Calculated properties

compound	symmetry	case	theory	remark	V/N [Å3/atom]	experimental value
BiSnSe	Cm	-	r2SCAN+rVV10	-	30.3	-
Cd4HgO5	C2/m	+2.4% biaxial strain in the (001) plane	r²SCAN	-	13.7	-
K₄Sc₃UTe₈	R3̄m	-	r2SCAN+rVV10	-	33.3	-
Ba2CrTaO6	Fm-3m	-	SevenNet-l3i5 (machine-learned potential)	not the ground state	13.6	-
4H-zinc monoselenide	-	-	Stillinger-Weber (force field)	-	22.8	ZnSe (F-43m): volume 22.55 Å³/atom (diffraction)
La₂Cu₆P₃	P6̄2m	-	r²SCAN	-	16.4	-
Hf₃SnS₇Se	P3m1	-	rev-vdW-DF2	-	22.6	-
C₁₆H₆F₄N₂O₂	P2₁/c	-	optPBE-vdW	-	10.3	volume 10.29 Å³/atom (100 K, diffraction)
carbon dioxide	P4₂/mnm	at p = 4 GPa	HSE06+D3	-	11.8	CO2 (Pa-3) at ambient pressure: volume 14.82 Å³/atom (150 K, diffraction)
Ti₄AlSiN₂	P6̄m2	-	r²SCAN	-	12.7	-
trinickel silicide	P6₃/mmc	-	PET-OMat-S (machine-learned potential)	-	10.7	-
C₃H₂₀N₄Se₁₀	Fmm2	-	r2SCAN+D3(BJ)	-	15.4	-